DFT results

F1 O3 Se1 Tm1 (P21/c, No. 14) / the Hubbard-I limit (on PBEsol, with multiplets scaled to measurement) / f-ion valence in the Hubbard-I approximation: 3 / valence-band-to-f charge-transfer energy in the Hubbard-I approximation: 5.5 eV